r²SCAN with HSE06's shift gives 57.1SiO2·23.6Al2O3·19.3B2O3 glass (remark: a learned potential made the glass) a calculated Tauc gap energy E_T of 6.766 eV and a refractive index at 633 nm of 1.534.
DFT (PBEsol) gives Th3SnO4 [P4/mmm] a formation enthalpy of -3.1 eV atom⁻¹.
r2SCAN meta-GGA predicts that tetragonal zircon BiVO4 [I41/amd] has a r2SCAN-BTE κ_l ∥ a at room temperature of 1.60 W m-1 K-1, a κ_lat,b (300 K, BTE, r2SCAN) of 1.60 W m-1 K-1, a phonon thermal conductivity along the c axis at room temperature from r2SCAN Boltzmann transport calculations of 2.50 W m-1 K-1, a Λ at κ_cum/κ_L = 0.5 (r2SCAN phonon BTE, 300 K) of 3.9 nm, an isotope-pure κ_ph at room temperature, averaged over directions (BTE, r2SCAN) of 1.90 W m-1 K-1 and a Γ_4ph/Γ_total of heat-carrying phonons at room temperature (r2SCAN, BTE) of 17.8 %. Experimentally, BiVO4 (C2/c) has a thermal conductivity of 1.74 W/(m K) (polycrystal, 96% dense, 295 K, laser flash diffusivity with DSC heat capacity).
r2SCAN meta-GGA gives Ba5AgSi2 [I4/mcm] a distance between nearest silicon atoms of 2.46 Å, a Ba–Si nearest-neighbor distance of 3.41 Å and a Ba–Ag nearest-neighbor distance of 3.72 Å.
DFT (PBEsol) gives AgZn4As3 [R-3m] a calculated band gap of 0.0 eV.
r²SCAN+U+rVV10 gives CsKCoCl4 [P21/m] a formation enthalpy of -1.8 eV atom⁻¹.
r2SCAN meta-GGA gives Mg17In12 [I-43m] a formation enthalpy of -0.1 eV atom⁻¹.
r²SCAN + SOC gives Fr2Zn3F8 [C2/m] a valence-band spin splitting of 0.00 meV, a linear-in-k valence-band spin-splitting parameter of 0.00 eV Å, a conduction-electron spin splitting of 0.00 meV and a coefficient α of the linear-in-k spin splitting in the conduction band of 0.00 eV Å.
r2SCAN meta-GGA predicts that Sc2TiSnN [P4/mmm] has a maximum integrated spin magnetization within an atomic sphere of 0.61 μB.
r²SCAN+rVV10 predicts that TlAmS2 [R-3m] has an intensity reflection coefficient at 450 nm of 24 %, an intensity reflection coefficient at 550 nm of 29 %, an intensity reflection coefficient at 633 nm of 24 % and an intensity reflection coefficient at 650 nm of 23 %.
r2SCAN meta-GGA gives Sr3La2Co4FeO15 [R3m] a mass density of 6.43 g cm⁻³, an energy relative to the most stable decomposition products of 40 meV/atom, a cohesive energy per atom of 5.44 eV atom⁻¹ and a DOS at E_F of 0.07 per eV per atom.
HSE06 hybrid DFT predicts that C6H12Cl6N8O2P6 [P-1] has a calculated band gap of 5.5 eV.
r²SCAN+U+rVV10 predicts that CsLiMnCl4 [P21/m] has a volume per atom of 27 Å³ per atom.
r²SCAN with independent particles and HSE06's gap, where absorption reaches 1 per μm predicts that CdTi(BO3)2 [R-3] (remark: by direct transitions alone, 0.18 eV above the indirect gap) has a threshold energy hν for an absorption coefficient of 1 per micron of 4.69 eV.
HSE06 hybrid DFT predicts that Sc2Se2Te [Immm] has a formation enthalpy of -1.8 eV atom⁻¹.
r²SCAN + SOC gives free holes in KBO2 [R-3c] a (PF/τ)_max (300 K) of 6.2 ×10¹⁰ W/(m K² s), a (PF/τ)_max (600 K) of 7.6 ×10¹⁰ W/(m K² s) and a (PF/τ)_max (900 K) of 6.9 ×10¹⁰ W/(m K² s).